PdPtSi (Pnma, orthorhombic) | DFT (r2SCAN) | E_f: -0.7 eV atom⁻¹
Ca2CuNiN2 (Pmmm, orthorhombic), (001) face, no spin | DFT (r2SCAN) | surface formation energy: 1.4 J/m^2
sellaite (MgF2), -2% uniaxial strain along [001] | LAK | computed smallest valence-to-conduction band gap at the same k-point: 8.099 eV [measured: unstrained MgF2 (P42/mnm): band gap 12.4 eV (reflectance)]
PdAg2Sn (Fm-3m, cubic) | DFT (PBEsol) | lowest q = 0 optical phonon frequency ν_opt (minus sign if imaginary): 104.8 cm⁻¹
Ga3BP4 (P-43m) | PET-OMAD-S (machine-learned potential) | speed of sound (longitudinal, polycrystalline): 6.420 km/s | transverse elastic wave velocity in the polycrystal: 3.616 km/s | Debye temperature from elastic constants: 460.2 K
ScGaHfS5 (P-3m1, trigonal) | r²SCAN+rVV10 | volume: 22 Å³/atom
delafossite YCuO2 (R-3m, rhombohedral) | DFT (PBEsol) | C44: 13.41 GPa | ν_VRH: 0.374
BAs, doped with 10^18.76 cm⁻³ Be, grown at 900 °C with anion share 0.5 | HSE06 (33% exact exchange in cubic BN) with charge corrections | EA − EV: 0.0488 eV
Cs2MnPdCl6 (I4/mmm, tetragonal) | PBE+U | density ρ: 3.52 g/cm3
GdCuAs2 (P4/nmm) | DFT (r2SCAN) | highest magnetic moment on any atom: 7.04 μ_B | saturation magnetisation μ_0M_s: 0.00 T | Fermi-level spin polarization magnitude: 0.0 % | FM stabilisation energy against the most favourable competing order: -4 meV per magnetic atom
PdIn4 (Im-3m) | DFT (r2SCAN) | E_f: -0.2 eV atom⁻¹
YSi2 (P6/mmm) | DFT (r2SCAN) | density ρ: 4.199 g/cm3 | mean distance to the closest neighbouring atom: 2.596 Å | length of lattice vector a: 4.073 Å | lattice constant c: 3.994 Å | mean distance d_avg of the 3 nearest atoms from the Si site: 2.351 Å [measured: density 4.265 g/cm³ (hexagonal, X-ray), a = 3.85, c = 4.14 Å (diffraction)]
Hf2ZrTiO8 (P-42m) | hybrid DFT (HSE06) | computed band gap: 5.2 eV
TlGeI3 (Cmcm, orthorhombic), Va_Ge× defect, 30-atom cell, from the pure elements | DFT (PBE) (remark: doubtful) | energy of formation: 1.3 eV
Sc2Ni2Be15 (R-3m, rhombohedral) | DFT (r2SCAN) | volume: 10 Å³/atom
RbGeCl2F (Cm) | r²SCAN+rVV10 (remark: without LO-TO splitting) | highest-frequency Γ mode without LO–TO splitting: 511 cm⁻¹
PbBi2Te4, sheet | hybrid DFT (HSE06) | computed smallest valence-to-conduction band gap at the same k-point: 1.670 eV
ZnIBr3 (Fddd) | r²SCAN+rVV10 | E_f: -0.6 eV atom⁻¹
fct CoPt | DFT (r2SCAN) | highest magnetic moment on any atom: 2.20 μ_B | saturation magnetisation μ_0M_s: 1.07 T | Fermi-level spin polarization magnitude: 59 % | FM stabilisation energy against the most favourable competing order: 25 meV per magnetic atom [measured: ordered moment 1.7 μB (for Co, on a powder), net moment 1.2 μB/atom]
Ba2NH (R-3m), -0.5% biaxial strain in the (0001) plane | DFT (PBEsol) | transverse elastic wave velocity in the polycrystal: 2.031 km/s | Debye temperature from elastic constants: 236.1 K
ordered Mg0.5Zn0.5Se (P-4m2, tetragonal) | DFT (PBEsol) | transverse elastic wave velocity in the polycrystal: 2.155 km/s | Debye temperature from elastic constants: 249.0 K
ScInYN3 (P3m1, trigonal) | DFT (PBE) | conduction-band effective mass: 0.48 m_0
Cs3Au3Sb2 (R-3m, rhombohedral) | hybrid DFT (HSE06) | computed Eg^dir: 1.81 eV
ScCuSiH (P-6m2, hexagonal) | DFT (PBEsol) | intrinsic resistivity at 300 K: 17 micro-ohm cm